## AuPd$_{4}$Fe$_{3}$ (Pmma, no. 51)
r²SCAN results
energy above hull: 48 meV/atom
cohesive energy: 4.32 eV/atom
states at Fermi level: 0.53 per eV per atom
unenhanced Sommerfeld coefficient: 10.00 mJ/(mol K²)
density: 11.38 g/cm³
formation energy with spin-orbit coupling: -0.098 eV/atom

## Pd5AgAs (P4/mmm)
r²SCAN results
energy above hull: 24 meV/atom
cohesive energy: 3.97 eV/atom
states at Fermi level: 0.36 per eV per atom
unenhanced Sommerfeld coefficient: 5.88 mJ/(mol K²)
density: 10.6 g/cm³

## Ga$_{2}$Ir$_{3}$La$_{5}$ (I2$_{1}$3, no. 199)
r²SCAN results
energy above hull: 0.0 meV/atom
cohesive energy: 5.47 eV/atom
states at Fermi level: 1.12 per eV per atom
unenhanced Sommerfeld coefficient: 26.3 mJ/(mol K²)
density: 9.44 g/cm³
formation energy with spin-orbit coupling: -0.783 eV/atom

## TaAg$_{3}$Se$_{2}$S$_{2}$ (Cmm2, no. 35)
r2SCAN+rVV10 results
vibrational entropy (50 K): 65.6 J/(mol K)
vibrational entropy (100 K): 138.4 J/(mol K)
vibrational entropy (200 K): 245.6 J/(mol K)
vibrational entropy (298 K): 317.6 J/(mol K)
vibrational entropy (600 K): 452.8 J/(mol K)
vibrational entropy (1000 K): 553.6 J/(mol K)

## La2NiPt3Ge4 (P-4m2)
r²SCAN results
energy above hull: 9 meV/atom
cohesive energy: 5.46 eV/atom
states at Fermi level: 0.58 per eV per atom
unenhanced Sommerfeld coefficient: 13.6 mJ/(mol K²)
density: 10.59 g/cm³
formation energy with spin-orbit coupling: -0.941 eV/atom

## colquiriite lithium calcium aluminium fluoride (LiCaAlF6)
r²SCAN results
vibrational entropy (50 K): 9.0 J/(mol K)
vibrational entropy (100 K): 39.6 J/(mol K)
vibrational entropy (200 K): 114.3 J/(mol K)
vibrational entropy (298 K): 179.1 J/(mol K)
vibrational entropy (600 K): 316.8 J/(mol K)
vibrational entropy (1000 K): 427.5 J/(mol K)

## Sn$_{8}$Au$_{2}$Ag (C2/m, no. 12)
r²SCAN results
energy above hull: 135 meV/atom
cohesive energy: 3.17 eV/atom
states at Fermi level: 0.42 per eV per atom
unenhanced Sommerfeld coefficient: 10.9 mJ/(mol K²)
density: 8.75 g/cm³
formation energy with spin-orbit coupling: 0.084 eV/atom

## PbTl$_{4}$I$_{6}$ (Pbam, no. 55)
r2SCAN+rVV10 results
isochoric heat capacity (50 K): 221 J/(mol K)
isochoric heat capacity (100 K): 258 J/(mol K)
isochoric heat capacity (200 K): 271 J/(mol K)
isochoric heat capacity (298 K): 273 J/(mol K)
isochoric heat capacity (600 K): 274 J/(mol K)
isochoric heat capacity (1000 K): 274 J/(mol K)

## PdPt$_{2}$Ni (P4/mmm, no. 123)
PBEsol+DMFT results
electronic heat capacity coefficient γ: 22.696 mJ/(mol K²)

## Zn$_{2}$AuPt (Cmmm, no. 65)
r²SCAN results
energy above hull: 24 meV/atom
cohesive energy: 3.42 eV/atom
states at Fermi level: 0.26 per eV per atom
unenhanced Sommerfeld coefficient: 2.44 mJ/(mol K²)
density: 14.63 g/cm³
formation energy with spin-orbit coupling: -0.399 eV/atom

## TiCoRuZn (F-43m)
r²SCAN results
energy above hull: 138 meV/atom
cohesive energy: 4.60 eV/atom
states at Fermi level: 0.90 per eV per atom
unenhanced Sommerfeld coefficient: 8.52 mJ/(mol K²)
density: 8.63 g/cm³

## Ce3Rh4Si4 (Immm)
r²SCAN results
energy above hull: 3 meV/atom
cohesive energy: 5.83 eV/atom
states at Fermi level: 1.02 per eV per atom
unenhanced Sommerfeld coefficient: 26.5 mJ/(mol K²)
density: 7.61 g/cm³

## InNiPd$_{2}$ (P4/mmm, no. 123)
PBEsol+DMFT results
electronic heat capacity coefficient γ: 55.40 mJ/(mol K²)

## Cu$_{9}$Mg$_{2}$Y (P6$_{3}$/mmc, no. 194)
r²SCAN results
vibrational entropy (50 K): 32 J/(mol K)
vibrational entropy (100 K): 126 J/(mol K)
vibrational entropy (200 K): 287 J/(mol K)
vibrational entropy (298 K): 396 J/(mol K)
vibrational entropy (600 K): 599 J/(mol K)
vibrational entropy (1000 K): 750 J/(mol K)

## Al$_{2}$Ca$_{8}$Si (Immm, no. 71)
r²SCAN results
energy above hull: 82 meV/atom
cohesive energy: 2.78 eV/atom
states at Fermi level: 0.34 per eV per atom
unenhanced Sommerfeld coefficient: 8.9 mJ/(mol K²)
density: 1.98 g/cm³

## Ti3Zn4 (P63/m)
r²SCAN results
energy above hull: 108 meV/atom
cohesive energy: 3.02 eV/atom
states at Fermi level: 0.54 per eV per atom
unenhanced Sommerfeld coefficient: 8.89 mJ/(mol K²)
density: 6.24 g/cm³

## beta-gallium sesquiselenide (Ga2Se3) (Cc, no. 9)
r2SCAN, harmonic results
vibrational entropy at 298 K by r2SCAN: 181.0 J/(mol K)
highest phonon at Γ without the LO shift by r2SCAN: 284 cm⁻¹
most imaginary phonon (negative, or 0 if there is none) by r2SCAN: 0 cm⁻¹
lowest optical phonon at Γ (negative if imaginary) by r2SCAN: 55 cm⁻¹
mean phonon frequency by r2SCAN: 159 cm⁻¹
zero-point energy by r2SCAN: 29.6 meV per atom
observed: Ga2Se3 (cubic zinc blende with disordered cation vacancies, F-43m): standard entropy = 183.2 J/(mol K) (powder, 298 K, integration of measured heat capacity)

## HfU$_{3}$Sb$_{5}$ (P6$_{3}$/mcm, no. 193)
r2SCAN+rVV10 results
energy above hull: 0.0 meV/atom
cohesive energy: 4.98 eV/atom
states at Fermi level: 0.59 per eV per atom
unenhanced Sommerfeld coefficient: 12.42 mJ/(mol K²)
density: 10.71 g/cm³
formation energy with spin-orbit coupling: -0.683 eV/atom

## SnNi$_{6}$Cr (P4/mmm, no. 123)
r²SCAN results
energy above hull: 30 meV/atom
cohesive energy: 4.37 eV/atom
states at Fermi level: 0.80 per eV per atom
unenhanced Sommerfeld coefficient: 15.12 mJ/(mol K²)
density: 9.25 g/cm³
formation energy with spin-orbit coupling: -0.037 eV/atom

## Sm3Cu2CmO8 (P4mm)
r²SCAN results
energy above hull: 0.0 meV/atom
states at Fermi level: 0.14 per eV per atom
unenhanced Sommerfeld coefficient: 0.38 ×10⁻⁴ k_B/K per atom
density: 8.61 g/cm³
net moment without 4f moments: 0.00 μB per formula unit

## orthorhombic ruthenium ditelluride (RuTe2)
r²SCAN results
volume at 300 K: 23.31 Å³/atom
density at 300 K: 8.46 g/cm³
static bulk modulus: 114 GPa
bulk modulus at 0 K: 113 GPa
bulk modulus at 300 K: 111 GPa
heat capacity at constant pressure at 300 K: 71.4 J/(mol K)
observed: volume = 22.66 Å³/atom (diffraction); RuTe2 (Pa-3): heat capacity = 72.42 J/(mol K) (powder, 298.15 K, adiabatic calorimetry); RuTe2 (pyrite, Pa-3): density = 9.066 g/cm³

## HfZr4O (C2/c), element: O
r2SCAN, harmonic results
ratio of the lowest phonon gap's upper edge to its lower (1 if there is no gap) by r2SCAN: 1.57
zero-point energy by r2SCAN: 35.7 meV per atom
vibrational entropy at 298 K by r2SCAN: 190.8 J/(mol K)
mean frequency of O's vibrations by r2SCAN: 410 cm⁻¹
mean force constant of O by r2SCAN: 162 N/m
root-mean-square displacement of O along one axis at 0 K by r2SCAN: 0.0529 Å

## IrRh$_{5}$Ti$_{2}$ (Pbam, no. 55)
r²SCAN results
energy above hull: 0.0 meV/atom
cohesive energy: 6.15 eV/atom
states at Fermi level: 0.74 per eV per atom
unenhanced Sommerfeld coefficient: 14.00 mJ/(mol K²)
density: 11.9 g/cm³
formation energy with spin-orbit coupling: -0.691 eV/atom

## Mg5RhAu (P4/mmm)
r²SCAN results
energy above hull: 70 meV/atom
cohesive energy: 2.85 eV/atom
states at Fermi level: 0.41 per eV per atom
unenhanced Sommerfeld coefficient: 6.72 mJ/(mol K²)
density: 5.22 g/cm³
formation energy with spin-orbit coupling: -0.366 eV/atom

## CdMgGe$_{2}$P$_{4}$ (I$\bar{4}$, no. 82)
r2SCAN, harmonic results
ratio of the lowest phonon gap's upper edge to its lower (1 if there is no gap) by r2SCAN: 1.1
zero-point energy by r2SCAN: 44.3 meV per atom
vibrational entropy at 298 K by r2SCAN: 219.2 J/(mol K)

## ZnAu$_{2}$Y$_{4}$ (R$\bar{3}$m, no. 166)
r²SCAN results
energy above hull: 91 meV/atom
cohesive energy: 4.14 eV/atom
states at Fermi level: 0.58 per eV per atom
unenhanced Sommerfeld coefficient: 9.59 mJ/(mol K²)
density: 7.62 g/cm³
formation energy with spin-orbit coupling: -0.630 eV/atom

## AlCuHf$_{2}$ (P4/mmm, no. 123)
r²SCAN results
energy above hull: 105 meV/atom
cohesive energy: 5.30 eV/atom
states at Fermi level: 0.63 per eV per atom
unenhanced Sommerfeld coefficient: 5.92 mJ/(mol K²)
density: 10.62 g/cm³
formation energy with spin-orbit coupling: -0.246 eV/atom

## NiMg$_{2}$Ca$_{2}$As$_{3}$ (P6$_{3}$/mmc, no. 194)
r²SCAN results
energy above hull: 45 meV/atom
cohesive energy: 3.61 eV/atom
states at Fermi level: 0.31 per eV per atom
unenhanced Sommerfeld coefficient: 5.92 mJ/(mol K²)
density: 3.97 g/cm³

## VSrSi$_{2}$O$_{6}$ (C2/c, no. 15)
r2SCAN+U results
isochoric heat capacity (50 K): 20 J/(mol K)
isochoric heat capacity (100 K): 63 J/(mol K)
isochoric heat capacity (200 K): 130 J/(mol K)
isochoric heat capacity (298 K): 169 J/(mol K)
isochoric heat capacity (600 K): 220 J/(mol K)
isochoric heat capacity (1000 K): 237 J/(mol K)

## BiTi$_{2}$Ta$_{2}$Sb (I4mm, no. 107)
PBEsol+DMFT results
electronic heat capacity coefficient γ: 8.322 mJ/(mol K²)

## rock-salt barium monotelluride (BaTe)
r2SCAN+rVV10 results
vibrational entropy (50 K): 20.6 J/(mol K)
vibrational entropy (100 K): 47.6 J/(mol K)
vibrational entropy (200 K): 79.8 J/(mol K)
vibrational entropy (298 K): 99.4 J/(mol K)
vibrational entropy (600 K): 134.0 J/(mol K)
vibrational entropy (1000 K): 159.4 J/(mol K)
observed: standard entropy = 99.6 J/(mol K) (298 K)

## CaIrO3 (Cmcm)
r2SCAN, harmonic, at constant volume results
harmonic heat capacity at 298 K by r2SCAN: 96.0 J/(mol K)